Simulation summary

We ran PET-OMAD-S+D3(BJ) (machine-learned potential) on ordered Ba2PCl0.5Br0.5 [P2/m, #10] and found that its bulk elastic modulus is 32 GPa.
We ran DFT-r2SCAN on Cu2O3 [Fdd2] and found that its bulk elastic modulus is 118 GPa.
When rock-salt CsH [Fm-3m] is calculated with revPBE, the bulk elastic modulus is 8 GPa. As measured, it has a bulk modulus of 8 GPa (powder, high-pressure X-ray diffraction).
When Ti4GeC3 MAX phase is calculated with DFT-r2SCAN, the bulk elastic modulus is 201 GPa.